(110) zincblende AlP surface by r²SCAN => surface energy 1.0 J/m²
TaVO<sub>5</sub> [Cmcm] by r²SCAN => bulk modulus 100 GPa
ZrTiPt<sub>2</sub>Si<sub>2</sub> [P-4m2], (001) plane strained biaxially by -1.5% by r²SCAN => lowest optical phonon at the zone centre (negative if imaginary) 106.0 cm⁻¹
Mg<sub>2</sub>Ni<sub>3</sub>P [P6<sub>3</sub>/mmc] by r²SCAN => calculated band gap 0.0 eV
Ca<sub>2</sub>Pd<sub>3</sub>AlSi<sub>4</sub> [P-4m2] by r²SCAN => colour CIELAB (L*) 76, colour CIELAB (a*) 4, colour CIELAB (b*) 18, colour CIELAB (C*) 19
Sc5Bi4Se [I4/mmm] by SevenNet-0 (machine-learned potential) => formation energy -0.9 eV per atom
AgGaTe<sub>2</sub> [F-43m] by PET-OMAD-S (machine-learned potential) => energy relative to the P-4m2 order 65.69 meV/atom
MnFeZn<sub>4</sub> [P4/mmm] by PET-OMat-S (machine-learned potential) => bulk modulus 94 GPa
tetragonal silver indium telluride (001) covered by tetragonal zinc tin antimonide (100), coincidence cell 2 by HSE06 (remark: not checked against measurements) => valence offset (film less substrate) 0.22 eV, conduction offset (film less substrate) -0.22 eV
In<sub>2</sub>Ti<sub>2</sub>O<sub>7</sub> [C2/m], +2% equibiaxial strain in (001), other strain components zero by r²SCAN => mean in-plane stress, positive in tension 6.193 GPa
Mg<sub>2</sub>ZrAg [P4/mmm] by r²SCAN => electrons per atom (filled shells, Zr 4d) 3.5, band centre from the Fermi level (filled shells, Zr 4d) -1.21 eV, electrons per atom (filled shells, Ag 4d) 9.9, band centre from the Fermi level (filled shells, Ag 4d) -5.29 eV
Sr<sub>2</sub>PdO<sub>3</sub> [Immm] by r²SCAN+rVV10 => magnetic moment 0.0 μB per atom
Sr<sub>3</sub>Al<sub>8</sub> [Immm] by r²SCAN => ratio of the second-greatest to the greatest of the three principal plasma energies 0.84, share of sunlight that a flat surface absorbs 43 %, transmittance of daylight through a film 10 nm thick 19 %, plasmonic quality −ε1/ε2 at 633 nm 0.00, reflectance at 633 nm 54 %, contrast of the reflectance between polarisations at 633 nm 5 points
Sr2ScZrO6 [C2/m] by r²SCAN => lattice constant a 10.04 Å, lattice constant b 5.795 Å, lattice constant c 5.830 Å
Li5MoBr8 [Cmmm] by r²SCAN+U => energy above hull 0.0 meV/atom, density 3.85 g/cm³
NbGe<sub>2</sub> [Pnma] by r²SCAN => shear modulus 91 GPa, Young's modulus 225 GPa
Hg<sub>3</sub>AsS<sub>4</sub>Cl [P6<sub>3</sub>mc] by r²SCAN => electronic permittivity 6.55, ionic permittivity 10.2, refractive index 2.56, birefringence 0.562, reflectance below the gap 0.192, electronic polarisability 35.1 Å³ per formula unit
Y8Ge3SbTe4 [R-3m] by r²SCAN+rVV10 => states at the Fermi level 0.16 per eV per atom
Sr<sub>2</sub>V<sub>2</sub>O<sub>7</sub> [C2/m] by r²SCAN => calculated band gap 3.7 eV; vs measured: Sr2V2O7 (P-1): band gap = 2.97 eV (powder, UV-visible absorption edge)
Ti2CN [P4/mmm] by r²SCAN => plasma energy (a) 5.8 eV, plasma energy (c) 6.2 eV
SnSbSe<sub>4</sub> [C2/m] by r²SCAN+rVV10 => daylight through a 10 nm film 55 %, width of hyperbolic range 0.26 eV, mean interband ε2 from 800 to 2500 nm 4.2
YFe<sub>2</sub>B<sub>6</sub> [Immm] by r²SCAN (remark: metallic, and in good metals electrons carry most of the heat) => bulk over shear modulus 1.26, longitudinal sound speed 8.92 km/s, transverse sound speed 5.54 km/s, mean sound speed 6.10 km/s, Debye temperature 877 K, minimum lattice thermal conductivity 2.6 W/(m K)
cubic CeRu4P12 [Im-3] by r²SCAN => largest spin moment within a sphere 0.69 μB
Mg3ZnO4 [P4/nmm], -2.25% biaxial strain in the (001) plane, other dimensions held by vdW-DF-cx => energy relative to the unstrained cell 12.24 meV/atom, mean in-plane stress, positive in tension -9.687 GPa
Sr<sub>8</sub>AgBi<sub>5</sub> [I-4] by r²SCAN+rVV10 shifted to the HSE06 gap => calculated onset above band gap 0.18 eV, onset of direct absorption at 10 per μm 1.32 eV, direct absorption at 589 nm 38 per μm, efficiency of an ideal solar cell 0.5 μm thick by direct absorption 27.2 %
cubic Nb<sub>3</sub>Au(110)/cubic TiPtGe(110) interface by r²SCAN+rVV10 => shortest distance across 2.63 Å, interface dipole 0.00 eV
wulfenite (PbMoO4) [I41/a] by BEEF-vdW => isotropic shear modulus 22.1 GPa, isotropic Young's modulus 59.1 GPa, isotropic Poisson's ratio 0.336, elastic constant C11 92.2 GPa, elastic constant C12 54.4 GPa, elastic constant C13 43.2 GPa; vs measured: shear modulus = 24.45 GPa (298 K, Hill average from single-crystal elastic constants, ultrasonic pulse), Young's modulus = 66 GPa, Poisson's ratio = 0.35, C11 = 108 GPa (experiment of Gabrielyan 1975), C12 = 68.3 GPa (experiment of Coquin 1971), C13 = 52.8 GPa (experiment of Coquin 1971)
Hg<sub>4</sub>S<sub>3</sub>Te [Pmn2<sub>1</sub>] by r²SCAN+D4 => formation energy -0.2 eV per atom
YbFe(PO<sub>4</sub>)<sub>2</sub> [C2/m] by r²SCAN+U => formation energy -2.6 eV per atom
CsCl-type TiCo by B3LYP => elastic constant C33 264 GPa, elastic constant C44 97.4 GPa, elastic constant C66 97.4 GPa; vs measured: C44 = 68 GPa (rectangular parallelepiped resonance)
LaMgPt<sub>4</sub>Ga<sub>2</sub> [R-3m] by r²SCAN => field gradient Vzz (La) -10.4 ×10²¹ V/m², field gradient's asymmetry (La) 0.00, quadrupole coupling size (La) 51.8 MHz, highest NQR line (La) 11.1 MHz, field gradient Vzz (Mg) 0.20 ×10²¹ V/m², field gradient's asymmetry (Mg) 0.00
Cs<sub>3</sub>Ca<sub>2</sub>HgF<sub>9</sub> [P-3m1] by r²SCAN => electron mass (in the ab plane) 1.4 m_e, electron mass (along c) 1.5 m_e